Computed values

According to PET-OMat-S (machine-learned potential), Ba3 Bi2 S1 Sr1 (space group Immm) has a VRH shear modulus G of 14.77 GPa, an aggregate Young's modulus Y (VRH) of 37.63 GPa, a highest zone-center phonon frequency of the computed cell of 285.9 1/cm, a ν_H of 0.274, a longitudinal acoustic velocity (polycrystalline average) of 3.027 km s⁻¹ and a speed of sound (shear waves, polycrystal) of 1.690 km s⁻¹.
According to r2SCAN+rVV10, K2 S3 Ti1 (space group C2/c) has a m*_h,∥c of 0.35 m₀ and a hole effective mass along the b axis of 1.8 m₀.
According to r2SCAN+rVV10, B2 ThTe has an interband contribution to ε_2 at 0.5 eV of 37, an interband contribution to ε_2 at 0.75 eV of 25, an interband contribution to ε_2 at 1 eV of 20, an interband contribution to ε_2 at 1.25 eV of 20, an interband contribution to ε_2 at 1.5 eV of 19 and an interband contribution to ε_2 at 2 eV of 11.
At the HISS level, hexagonal WN (space group P-6m2) ([0001], [1-100] shear strain component = +0.75%) shows a softest optical mode frequency at q = 0 (negative if unstable) of 498.7 1/cm.
In experiments on AgGaTe2 (I-42d), the thermal conductivity is 1 W/(m K) (chalcopyrite, 300 K). According to Boltzmann equation in r2SCAN, chalcopyrite AgGaTe₂ has a wave-like tunneling fraction of the lattice thermal conductivity at 300 K from the Boltzmann transport equation with r2SCAN of 4.90 %, a ratio of the largest to the smallest principal lattice thermal conductivity at 300 K calculated with r2SCAN of 1, a smallest principal value of the lattice thermal conductivity tensor at 300 K calculated with the r²SCAN functional of 1.73 W/mK, a mode-averaged phonon linewidth normalized by frequency at 300 K with the r2SCAN meta-GGA of 3.1 % and an average κ_L at 300 K (BTE, r2SCAN) of 1.73 W/mK.
According to r2SCAN+rVV10, Br2 F1 Ho1 (space group Cmcm) (remark: 4f moments left out) has a magnetic moment per atom of 0.00 μ_B/atom.
According to DFT-HSE06, a (11-20) slab of C4 Si2 Ti1 W1 (space group P3m1) (4.7 Å thin film) (remark: doubtful: it includes the strain energy of another functional's geometry) has a surface energy γ of 2.24 J m⁻².
At the DFT-r2SCAN level, Al1 Cu6 Sc1 (space group Pm-3) shows an ε′(633 nm) of 1.5 and an imaginary part of the dielectric function at 633 nm of 27.
According to DFT-PBEsol, Hf1 O4 Si1 (space group I4₁/amd) ([110], [001] shear strain component = +4.5%) has an E(ε) − E(0) of 7.566 meV/atom and a shear stress of 5.042 GPa.
According to DFT-r2SCAN, ZnZr4N3 (space group P63/mmc) has an interband contribution to ε_2 at 3 eV of 6.6 and an interband contribution to ε_2 at 5 eV of 5.8.
According to r2SCAN+rVV10 with HSE06 band edges, a H interstitial defect in La1 Se2 (space group P2₁/c) has an E(+1/-1) - E_VBM of 0.55 eV and an E_CBM - E(+1/-1) of 0.13 eV.
Experiment gives unstrained Bi2 Ge1 O5 (Cmc21) a volume of 14.46 Å³/atom (diffraction). At the PET-OMAD-S (machine-learned potential) level, Bi2 Ge1 O5 (space group Cmc2₁) (+2% equibiaxial strain in (100)) shows a V/N of 14.8 Å^3/atom.
At the DFT-r2SCAN level, CrTi3Se6 (space group R-3) shows a worst-axis resistivity scaling figure of merit ρ_0 × λ of 135 ×10⁻¹⁶ Ω m².
According to DFT-HSE06, As1 Li1 O4 Zn1 (space group I-4) has a CBM effective mass of 0.46 m₀.
According to r2SCAN+U, Al1 Ca2 O6 W1 (space group P2₁/c) has a CBM effective mass of 2.10 m₀.
At the DFT-r2SCAN level, La1 Pd5 (space group Cmmm) shows a L* (CIELAB colour) of 76, a redness (a*) of 0.00, a CIELAB yellow-blue coordinate b* of 6 and a chroma in the CIE L*a*b* colour space of 6.